* monoclinic InVO4 [C2/m], Nb substituting for In (site 1 of 2), 25% Nb: HISS calculated widest gap near the Fermi level 3.369 eV, calculated gap between filled and empty levels 3.369 eV, net spin moment of the cell 2 μB, largest spin moment on one atom 0.743 μB
* lutetium pyrosilicate (Lu2Si2O7) [P2_1/m], nitrogen substitutional on oxygen (N_O) (site 5 of 5), substituted fraction x = 1/28: TASK calculated widest gap near the Fermi level 4.624 eV, calculated gap between filled and empty levels 1.840 eV; vs measured: undoped Lu2Si2O7 (C2/m): optical gap 7.15 eV (10 K, exciton peak in synchrotron VUV luminescence excitation)